Computed values

Task: estimate the r2SCAN+rVV10 result for monoclinic Na2YScTe4 (#10).
Answer: heat of formation -1.49 eV atom⁻¹

Q: What does r2SCAN meta-GGA give for Mg8Sn (I4/mmm)?
A: The R(450 nm) is 86 %, the R(550 nm) is 85 %, the R(633 nm) is 84 % and the R(650 nm) is 85 %.

Task: estimate the HSEsol result for NdPO4 (P21/c).
Answer: average volume per atom 12.0 Å3/atom
When it is measured, the volume is 12.14 Å³/atom (diffraction).

Q: What does r2SCAN+rVV10 give for orthorhombic Ba7PSe5 (#63)?
A: The minimum barium–selenium bond distance d_min is 3.15 angstrom and the minimum barium–phosphorus bond distance d_min is 3.16 angstrom.

Q: What does r2SCAN+rVV10 give for triclinic BaGa2SiSe6 (#1)?
A: The n(Ba 5p) per atom summed over filled states is 6.0, the Ba 5p-band center vs. VBM (occupied states) is -12.79 eV, the n(Ga 4s) per atom summed over filled states is 1.0, the Ga 4s-band center vs. VBM (occupied states) is -6.95 eV, the n(Ga 4p) per atom summed over filled states is 1.8 and the n(Si 3p) per atom summed over filled states is 2.3.

Q: What does HSE06 hybrid DFT give for Br on the O site (BrO) in triclinic NdMoO4Br (#2) (Wyckoff site 2i, x = 0.19, y = 0.43, z = 0.7) (remark: 4f levels left out)?
A: The ε(+1/0) − E_v is 1.48 eV and the E_c − ε(+1/0) is 1.58 eV.

Q: What does r2SCAN meta-GGA give for SrScGe (P4/nmm)?
A: The average QTAIM charge of Sr is 1.29 e, the average QTAIM charge of Sc is 1.27 e and the average QTAIM charge of Ge is -2.56 e.

Q: What does vdW-DF give for SnS2 (R-3m) (+1.5% biaxial strain in the (10-10) plane) (remark: doubtful)?
A: The orientationally averaged effective hole mass (harmonic average) is 1.261 m_0.

Task: estimate the r2SCAN+rVV10 result for tetragonal BiThNTe2 (#129).
Answer: effective hole mass parallel to the ab plane 0.55 m_0 and c-axis hole effective mass 9.6 m_0

Q: What does r2SCAN meta-GGA give for monoclinic Mg4Zr4NiPd7 (#8)?
A: The calculated E_gap is 0.00 eV.

Q: What does r2SCAN+D3(BJ) give for trigonal HfSi4C5 (#156)?
A: The lowest optical phonon frequency at Γ (imaginary shown as negative) is 32.60 cm⁻¹, the average high-frequency dielectric constant is 8.608 and the n_avg (long-wavelength limit, mean over directions) is 2.934.

Task: estimate the r2SCAN meta-GGA result for orthorhombic La3Rh4Sb4 (#71).
Answer: small-sphere absorption in water over the 400–700 nm range 15 μm²/μm³ and small-sphere absorption in water over the 700–1350 nm range 5.5 μm²/μm³

Task: estimate the r2SCAN+rVV10 result for Fm-3m sodium sulfide (111)/F-43m zinc selenide (110).
Answer: work of separation 0.322 J/m2, smallest cross-interface atomic separation 2.33 angstrom and interface dipole (ID) -1.81 eV

Q: What does rev-vdW-DF2 give for trigonal Sc2Ge2O5 (#164) (remark: doubtful)?
A: The orientationally averaged effective hole mass (harmonic average) is 1.803 m_0.

Task: estimate the r2SCAN meta-GGA result for orthorhombic La3Pd4P4 (#71).
Answer: bare conduction-electron plasma energy E_p 2.47 eV, lowest principal unscreened plasma frequency 1.13 eV, solar energy absorption of an opaque layer 55 %, T_vis of a 10 nm film 35 % and average interband dielectric loss factor ε″ over the 800–2500 nm band 23

Task: estimate the HSE06 hybrid DFT result for orthorhombic CsMnSe2 (#71).
Answer: calculated minimum vertical gap between the valence and conduction bands 0.57 eV

Task: estimate the r2SCAN+rVV10 result for IOF3 (P212121).
Answer: electron effective mass 1.10 m_0

Task: estimate the r2SCAN+rVV10 result for orthorhombic CsYBeSe3 (#63).
Answer: electron density-of-states effective mass 0.77 m_0, electron effective density of states (Nc) at 300 K 1.7e+19 per cm³, energy separation between the two lowest conduction bands 0.29 eV, valence-band hole effective mass 0.69 m_0, density-of-states mass m_d* for holes 1.3 m_0 and VB effective density of states at 300 K 3.8e+19 per cm³

Q: What does r2SCAN meta-GGA give for the (1-10) surface of Pb2NiTeO6 (C2/m)?
A: The γ_surf is 0.69 J/m2.

Q: What does r2SCAN meta-GGA give for tetragonal Y2MnIr4Ge3 (#115)?
A: The electronic density of states N(E_F) with SO coupling is 0.46 per eV per atom.

Q: What does MACE-MPA-0 (machine-learned potential) give for tetragonal CuAl5 (#123)?
A: The heat of formation is -0.06 eV atom⁻¹.

Task: estimate the TM result for an Ag dopant on an In site (AgIn) in B1 InAs (sublattice concentration 1/16) (remark: doubtful: it includes the strain energy of another functional's geometry).
Answer: substitutional energy 0.86 eV

Task: estimate the r2SCAN meta-GGA result for β-MoO3 (600 K).
Answer: frequency at which the normalised accumulated lattice thermal conductivity reaches 50% 119 cm⁻¹ and frequency at which the normalised accumulated lattice thermal conductivity reaches 90% 700 cm⁻¹

Task: estimate the r2SCAN+D3(BJ) result for ZrS5 (Cmcm).
Answer: average volume per atom 22.2 Å3/atom

Q: What does r2SCAN+U+rVV10 give for Cs2WBr4F2 (C2/m)?
A: The largest local spin moment inside an integration sphere is 0.87 Bohr magnetons.

Task: estimate the r2SCAN+U+rVV10 result for a (1 0 2)-oriented monoclinic Cu5O4Cl surface (#11).
Answer: γ_surf 1.00 J/m2

Q: What does r2SCAN+U give for monoclinic Rb2TlPuCl6 (#14)?
A: The minimum plutonium–chlorine bond distance d_min is 2.72 angstrom, the minimum thallium–chlorine bond distance d_min is 3.15 angstrom and the minimum rubidium–chlorine bond distance d_min is 3.28 angstrom.

Task: estimate the r2SCAN meta-GGA result for monoclinic CoNi4Rh2Ir (#10) (remark: metallic, and in good metals electrons carry most of the heat).
Answer: K/G 2.01, longitudinal elastic wave velocity (v_l) 5.80 km/s, speed of sound (transverse waves) 3.17 km/s, Debye-averaged speed of sound 3.54 km/s, Θ_D 458 K and glass limit of κ_lat 1.3 W/m-K

Task: estimate the r2SCAN+rVV10 result for orthorhombic LuSBr (#59) (300 K).
Answer: lattice component of thermal conductivity (κ_l) 4.5 W/m-K, isotope-pure lattice thermal conductivity (LTC) 4.6 W/m-K, lattice thermal conductivity κ_L for 100 nm grains 3.1 W/m-K, lattice heat diffusivity 3.2 mm²/s, isochoric volumetric heat capacity 1.42 MJ/(m³ K) and specific-heat-weighted anharmonic phonon linewidth in percent of frequency 1.3

Q: What does r2SCAN meta-GGA give for rhombohedral Sr3PaO6 (#148)?
A: The net magnetization is 0.10 μB per atom.

Task: estimate the PBEsol+DMFT result for Ta2NbN3 (Amm2).
Answer: largest lasting magnetic moment of any d shell in the paramagnetic regime 0.000 Bohr magnetons, instantaneous d-shell moment (maximum over sites) 1.569 Bohr magnetons and QP mass enhancement 1.029

Task: estimate the r2SCAN+SOC result for orthorhombic HgCd2Te2Se (#36) (remark: The undoped crystal's own electrons and holes change the coefficient by 10 μV/K or more up to 10¹⁸ per cm³ at 600 K and up to 10¹⁹ at 900 K, and the second set's often at heavier doping and lower temperature too. Those values, of which some even have their sign reversed, hang on the gap, and on giving electrons and holes the same relaxation time. r2SCAN usually makes a gap too narrow. HSE06 gives these bands a gap of 0.78 eV).
Answer: intrinsic Seebeck coefficient at 300 K -616 uV/K, intrinsic Seebeck coefficient at 600 K -309 uV/K and intrinsic Seebeck coefficient at 900 K -209 uV/K